Calculated properties

uranium antimonide (USb2) (space group P4/nmm) by HSE06 hybrid DFT => computed band gap 0.00 eV; vs experimental value: band gap 0 eV (a metal, no gap)
barium palladium platinum germanide (Ba2Pd6PtGe) (space group C2/m) by HSE06 hybrid DFT => computed band gap 0.00 eV
Nb-W-Mo compound NbW4Mo (space group P3m1) by HISS => computed band gap 0.00 eV
lithium thallium lanthanum telluride (LiTlLaTe4) (space group P4/nmm) by HSE06 hybrid DFT => computed band gap 0.00 eV